La1 Pt2 Sb2 Sr1 [No. 164]; r2SCAN meta-GGA; magnetic moment per atom 0.00 μB/atom
Au1 Rb1 Se1 [No. 63], neutral Vac_Au, biaxially strained by +1.5% in the (001) plane, cell of 24 atoms; DFT (PBEsol); mean outward relaxation of the nearest neighbours around the defect 0.143 angstrom; maximum atomic displacement in the host lattice 0.349 angstrom
TaNi6Al [P4/mmm]; r2SCAN meta-GGA; signed distance to the hull of all other phases (positive above) -14 meV per atom; DOS(E_F) 0.13 per eV per atom
CaZnNCl [Cmcm], temperature: 300; Boltzmann equation in PET-MAD, on a structure that the potential relaxed and DFT didn't; fractional contribution of the wave-like channel to κ_ph at T = 300 K from the BTE using a machine-learning potential (MLP) 2 %; four-phonon scattering rate normalized to the total rate for heat-carrying phonons at 300 K (BTE with MLP force constants) 11 %; mean free path above which phonons carry half of the heat at 300 K (Boltzmann transport, machine-learned potential) 32.7 nm
Au1 Bi1 La1 [No. 194]; r2SCAN+rVV10; theoretical electronic band gap 0.00 eV
tetragonal BaFe₂As₂ [No. 139]; DFT (PBEsol) (remark: doubtful: a missing or small moment may come from starting with too little spin, or none); average volume per atom 18.9 A^3/atom [experimental value: volume = 20.43 Å³/atom (293 K, diffraction)]
Gd2ReO5 [I4/m]; r2SCAN meta-GGA; magnetic moment per atom 0.00 μB/atom
RhPtAgAl3 [P4mm]; PET-OMat-S (machine-learned potential); softest optical mode frequency at q = 0 (negative if unstable) 57.87 cm⁻¹
ordered Ba₀.₅Sr₀.₅Te [No. 123]; DFT (PBEsol); average volume per atom 39.2 A^3/atom
rutile ZnF2 [P42/mnm], +3% biaxial strain in the (001) plane; PBEsol+D3; average volume per atom 11.8 A^3/atom [experimental value: unstrained ZnF2 (P42/mnm): volume = 11.55 Å³/atom (diffraction)]
calcite LuBO₃; r2SCAN meta-GGA; electronic dielectric constant 3.26; min. optical phonon freq. (Γ point) 104 cm⁻¹; maximum phonon frequency ω_max at Γ (with NAC) 1377 cm⁻¹; average frequency of the IR-active modes 170 cm⁻¹
Co6 H1 [No. 162], double counting: fixed, kelvin: 600; PBEsol+DMFT at 600 K with a fixed double counting; share of the density of states projected onto magnetic ions at the poorer gap edge in dynamical mean-field theory (0 if there is no gap or a wide band sets it) 0.0 %